{"formula": "B4 Re1 W1", "sg": "#51", "case": "wavelength: 633, thickness: 10", "xc": "DFT (r2SCAN)", "lowest plasma energy E_p over electric-field directions [eV]": 3.23, "principal plasma energy ratio ħω_p,mid/ħω_p,max": 0.56, "reflectivity at 633 nm [%]": 47, "plasmonic quality factor −ε_1/ε_2 at 633 nm": 0.00, "perceptual lightness L*": 74, "color coordinate a*": 1}
{"formula": "Ba6 Mn2 Na2 O17 Ta2", "sg": "#164", "xc": "r²SCAN+U", "shortest Mn–O distance [Å]": 1.66, "shortest Ta–O distance [Å]": 1.91, "shortest Na–O distance [Å]": 2.24, "shortest Ba–O distance [Å]": 2.62}
{"formula": "P1 S3 Sc4", "sg": "#139", "xc": "DFT (r2SCAN)", "fraction of daylight transmitted by a 10-nm-thick film [%]": 81, "hyperbolic spectral bandwidth Δ(ħω) [eV]": 0.00, "mean imaginary dielectric constant ε₂ due to interband transitions at wavelengths of 800 to 2500 nm": 12}
{"formula": "Ba1 F8 O2 V2", "sg": "#2", "xc": "r²SCAN+rVV10", "atomic volume [A^3/atom]": 13.1}
{"formula": "Cd1 Ce1 K2 O4", "sg": "#10", "xc": "DFT (r2SCAN)", "cadmium 4d occupation number per atom": 10, "DOS-weighted average of E − E_VBM over occupied Cd 4d states [eV]": -6.41, "oxygen 2p occupation number per atom": 5.0, "DOS-weighted average of E − E_VBM over occupied O 2p states [eV]": -1.39}
{"formula": "pyrite iron diselenide(110) surface", "case": "spin polarization neglected", "xc": "DFT (LDA)", "E_surf [J/m2]": 1.51}
{"formula": "Fe1 Ni3 Se8", "sg": "#12", "xc": "r²SCAN+rVV10", "total magnetic moment per atom [Bohr magnetons per atom]": 0.00}
{"formula": "C1 Ga2 Ta4(100) surface", "sg": "#55", "case": "film thickness 3.6 Å", "xc": "DFT (r2SCAN)", "theoretical electronic band gap [eV]": 0.00}
{"formula": "Re4 Si7", "sg": "#8", "xc": "HSE06 with spin–orbit coupling", "σ/τ (undoped, 300 K) [×10¹⁸ per Ω m s]": 0.012, "σ/τ (undoped, 600 K) [×10¹⁸ per Ω m s]": 0.42, "σ/τ (undoped, 900 K) [×10¹⁸ per Ω m s]": 1.8}
{"formula": "AlP3O9 (aluminum metaphosphate)", "sg": "#9", "xc": "DFT (r2SCAN)", "ΔH_f [eV per atom]": -2.54}
{"formula": "Mn2Sn3O8", "sg": "C2/m", "xc": "r²SCAN+U", "44 component of the elastic stiffness tensor in Voigt notation [GPa]": 62.6, "55 component of the elastic stiffness tensor in Voigt notation [GPa]": 44.7, "66 component of the elastic stiffness tensor in Voigt notation [GPa]": 18.4, "15 component of the elastic stiffness tensor in Voigt notation [GPa]": 12.3, "25 component of the elastic stiffness tensor in Voigt notation [GPa]": -11.4, "35 component of the elastic stiffness tensor in Voigt notation [GPa]": -37.4}
{"formula": "ilmenite-type sodium niobate", "case": "-1% (0001) biaxial strain", "xc": "DFT (r2SCAN)", "ΔE vs. the undeformed cell [meV/atom]": 2.392, "⟨σ_∥⟩ (tension positive) [GPa]": -3.028}
{"formula": "P1 Ru2 Si1 Sr1", "sg": "#107", "xc": "DFT (r2SCAN)", "ΔH_f [eV per atom]": -0.90}
{"formula": "F8 La2 Sn1", "sg": "#12", "xc": "r²SCAN with spin–orbit coupling", "spin splitting ΔE_VB [meV]": 0.00, "spin-splitting coefficient α_VB [eV Å]": 0.00, "spin-splitting energy ΔE (CB) [meV]": 0.00, "spin-splitting coefficient α for conduction electrons [eV Å]": 0.00}
{"formula": "C22H32N2NiO10", "sg": "#1", "xc": "r²SCAN+rVV10", "G-modulus [GPa]": 7.4, "elastic modulus [GPa]": 19.8, "Poisson's ratio σ": 0.33, "density [g/cm³]": 1.63, "modulus of hydrostatic compression [GPa]": 16.2, "A^U": 2.3}
{"formula": "kawazulite (Bi2Te2Se)", "case": "v_Se", "xc": "hybrid DFT (HSE06)", "remark": "further charges may be stable", "charge-state transition level (+2/+1) referenced to the VBM [eV]": 0.71, "charge-state transition level (+2/+1) under the CBM [eV]": 0.00, "charge-state transition level (+1/0) referenced to the VBM [eV]": 0.71, "charge-state transition level (+1/0) under the CBM [eV]": 0.00}
{"formula": "Al (110) grown on Co2FeSi (110)", "xc": "r²SCAN+rVV10", "work per unit area to separate the interface into two free surfaces [J/m2]": 3.23, "minimum distance across the interface d_min [Å]": 2.43, "contact potential V_c [eV]": -0.805}
{"formula": "SiP (silicon phosphide)", "sg": "#166", "xc": "r²SCAN+rVV10", "remark": "without LO-TO splitting", "highest optical phonon frequency at Γ [cm⁻¹]": 559, "expt.": "SiP (Cmc21): highest zone-centre phonon = 554 cm⁻¹ (polarised Raman)"}
{"formula": "ScTi4In5", "sg": "P4/mmm", "xc": "DFT (r2SCAN)", "compression modulus [GPa]": 92}
{"formula": "Hf1 S4 Sn1", "sg": "#82", "xc": "r²SCAN+rVV10", "theoretical E_g^dir [eV]": 2.065}
{"formula": "Ba3 Na1 O9 Ta2", "sg": "#164", "xc": "DFT-PBEsol", "atomic volume [A^3/atom]": 14.4}
{"formula": "Sr2GaTaO6", "sg": "I4/m", "case": "Ta vacancy", "xc": "r²SCAN with HSE06 band edges", "charge-state transition level (-4/-5) referenced to the VBM [eV]": 1.98, "charge-state transition level (-4/-5) under the CBM [eV]": 3.69}
{"formula": "VCrC", "sg": "P21/c", "xc": "DFT (r2SCAN)", "slope of ln(magnetic moment) vs. ln(volume)": 5.03, "modulus of hydrostatic compression [GPa]": 196}
{"formula": "C4 Mg3 O12 Pb1", "sg": "#155", "xc": "r²SCAN shifted to the HSE06 gap", "absorption threshold for vertical transitions at α = 1 μm⁻¹ [eV]": 6.07, "theoretical offset of the absorption onset above the band gap [eV]": 0.01, "absorption threshold for vertical transitions at α = 10 μm⁻¹ [eV]": 6.25, "589 nm absorption coefficient due to k-conserving transitions [per μm]": 0.00, "ideal solar conversion efficiency of a 0.5 micron thick PV cell without phonon-assisted absorption [%]": 0.0}